Ti4TaV3Mn2 [Amm2]
functional: MACE-MPA-0 (machine-learned potential)
volume: 14.4 Å³ per atom

marcasite-type RuAs2 [Pnnm], at 600 K
functional: r²SCAN
cubic forces at classical thermal displacements percent of harmonic: 17
four phonon percent of heat carrying phonons scattering: 11
tunnelling percent of conductivity: 1

PdCuAl2 [P4/mmm]
functional: r²SCAN
interband ε2 (3 eV): 14
interband ε2 (5 eV): 5.7

Mg3Si2 [P4/mbm]
functional: HISS
density of states within about 0.2 eV of the Fermi level: 0.223 states/eV per atom

BiAgCsBr₅ [No. 15]
functional: r²SCAN+rVV10
energy above hull: 57 meV/atom
cohesive energy: 2.76 eV/atom
density: 4.79 g/cm³
formation energy with spin-orbit coupling: -0.973 eV/atom

Al₅Rh₄Ru [No. 123], (101) surface, film thickness 5.8 Å
functional: r²SCAN
calculated band gap: 0.00 eV

MgY₃C₄ [No. 71]
functional: r²SCAN
field gradient Vzz (Mg): -1.23 ×10²¹ V/m²
field gradient's asymmetry (Mg): 0.47
quadrupole coupling size (Mg): 5.90 MHz
highest NQR line (Mg): 1.70 MHz
field gradient Vzz (C): -2.02 ×10²¹ V/m²
field gradient's asymmetry (C): 0.38

ordered BaAg₂In₁.₅Ga₀.₅ [No. 115]
functional: r²SCAN
unscreened plasma energy of free electrons: 4.45 eV
least unscreened plasma energy over polarisations: 3.38 eV
lowest plasmon: 9.48 eV
plasmonic quality −ε1/ε2 at 633 nm: 0.98
sunlight absorbed by an opaque piece: 31 %
daylight through a 10 nm film: 36 %

Nb4InB2P [P-6m2]
functional: LDA (VWN)
density of states within about 0.2 eV of the Fermi level: 0.250 states/eV per atom

LaNiO2 [P4/mmm], -0.8% biaxial strain in the (001) plane
functional: LDA+U
remark: doubtful
lowest optical phonon at the zone centre (negative if imaginary): 36.13 cm⁻¹

Al₃Ir₂Lu [No. 191]
functional: GGA-PBEsol
lowest optical phonon at the zone centre (negative if imaginary): 94.51 cm⁻¹
resistivity from phonons at 300 K (in the basal plane): 33.50 μΩ cm
resistivity from phonons at 300 K (along c): 10.16 μΩ cm
electron-phonon coupling constant λ: 0.532
electrons' mean free path at 300 K: 7.463 nm

C₈H₁₂Cl₄FeN₆ [No. 2]
functional: r²SCAN+rVV10
mean Bader basin volume (Fe): 9.8 Å³
mean Bader basin volume (C): 8.4 Å³
mean Bader basin volume (N): 13.3 Å³
mean Bader basin volume (H): 4.0 Å³
mean Bader basin volume (Cl): 30.0 Å³

non-crystalline Ta₂O₅–Al₂O₃–HfO₂–SiO₂ (36.7 mol% Ta₂O₅, 30 mol% Al₂O₃, 21.7 mol% HfO₂, 11.7 mol% SiO₂)
functional: r²SCAN+rVV10
remark: a learned potential made the glass
density: 6.11 g/cm³

USr₂KSe₅ [No. 71]
functional: HSE
calculated least direct gap: 1.46 eV

ULiRb₂Cl₆ [No. 225]
functional: r²SCAN+U
nearest neighbours (Li–Cl): 2.55 Å
nearest neighbours (U–Cl): 2.74 Å
nearest neighbours (Rb–Cl): 3.74 Å

SrSn(SO4)2 [P-3]
functional: r²SCAN
calculated band gap: 3.99 eV

La4GeSe2S [Imma]
functional: r²SCAN+rVV10
mean interband ε2 from 800 to 2500 nm: 4.4

Ga₃Rh₂NiHf₃ [No. 189]
functional: r²SCAN
wavelength (dip in reflectance): 530 nm
reflectance (dip in reflectance): 49 %

InTl₃Li₂I₆ [No. 12]
functional: r²SCAN+rVV10
electrons per atom (filled shells, I 5p): 5.4
band centre from the valence band top (filled shells, I 5p): -2.46 eV

LiLuC₂N₄ [No. 60]
functional: r²SCAN
field gradient Vzz (Li): -0.027 ×10²¹ V/m²
field gradient's asymmetry (Li): 0.31
quadrupole coupling size (Li): 0.027 MHz
highest NQR line (Li): 0.014 MHz
field gradient Vzz (Lu): 9.27 ×10²¹ V/m²
field gradient's asymmetry (Lu): 0.16

Y2Co4AlGa3 [Amm2]
functional: HSE
lowest optical phonon at the zone centre (negative if imaginary): 87.38 cm⁻¹

cadmium metaarsenate [No. 162]
functional: r²SCAN
remark: without LO-TO splitting
top optical phonon: 753 cm⁻¹

BiLuLi₂Te₄ [No. 10]
functional: r²SCAN
lowest optical phonon at the zone centre (negative if imaginary): 34.05 cm⁻¹

2H-WS2 [P63/mmc], vacancy of W next to interstitial H
functional: HSE
remark: another spin is within 0.1 eV
net spin moment (charge -1): 2 μB

ordered Sr₁.₂₅Ca₀.₇₅Si [No. 6]
functional: HSE
calculated band gap: 0.84 eV

CuP4Se3Cl [P21/c]
functional: r²SCAN + spin-orbit coupling
valence spin splitting: 0.00 meV
valence spin splitting coefficient α: 0.00 eV Å
conduction spin splitting: 0.00 meV
conduction spin splitting coefficient α: 0.00 eV Å

CrMg₃₀CaO₃₂ [No. 123]
functional: r²SCAN+U
electron mass (in the ab plane): 20 m_e

CuC10N4H4S4Cl2 [P-1]
functional: r²SCAN+rVV10
shear modulus: 9.6 GPa
Young's modulus: 24.6 GPa
Poisson ratio: 0.28
density: 2.21 g/cm³
hydrostatic bulk modulus: 14.6 GPa
universal anisotropy index: 4.8

Te [P3121], at 1.5 GPa
functional: GGA-PBEsol
volume: 30.8 Å³ per atom
measured: Te (P3121) at ambient pressure: volume = 33.94 Å³/atom (diffraction)

HfZnN₂ [No. 122]
functional: r²SCAN
lowest optical phonon at the zone centre (negative if imaginary): 136.6 cm⁻¹
mean electronic relative permittivity: 6.267
long-wavelength refractive index (mean over directions): 2.503
birefringence (extraordinary less ordinary index): 0.059

vanadium aluminum carbide (0001) (P6₃/mmc)/barium germanate (001) (P2₁2₁2₁) Schottky contact
functional: r²SCAN+rVV10 with HSE06 band edges
remark: this method failed a lab check: a barrier's change between two metals on one substrate
electron barrier: 1.14 eV
hole barrier: 4.37 eV

Pt₅MgAs [No. 123]
functional: r²SCAN
absorption of a small sphere in water (400 to 700 nm): 11 μm²/μm³
absorption of a small sphere in water (700 to 1350 nm): 2.7 μm²/μm³